DFT results

According to a hybrid's calculation of manganese's light (HSE06 ΔSCF on r2SCAN+U's structure, scaled to measurement), monoclinic Cu$_{2}$Mg$_{2}$PH$_{4}$Cl$_{7}$ (Pc) (ion: Mn2+) has an energy of Mn²⁺'s emission of 2.28 eV. According to DFT-r2SCAN, rhombohedral Ba$_{3}$Pd$_{7}$Au$_{2}$ (R$\bar{3}$m) has a nearest neighbours (Pd–Au) of 2.76 Å, a nearest neighbours (Pd–Pd) of 2.80 Å, a nearest neighbours (Ba–Pd) of 3.22 Å and a nearest neighbours (Ba–Au) of 3.27 Å.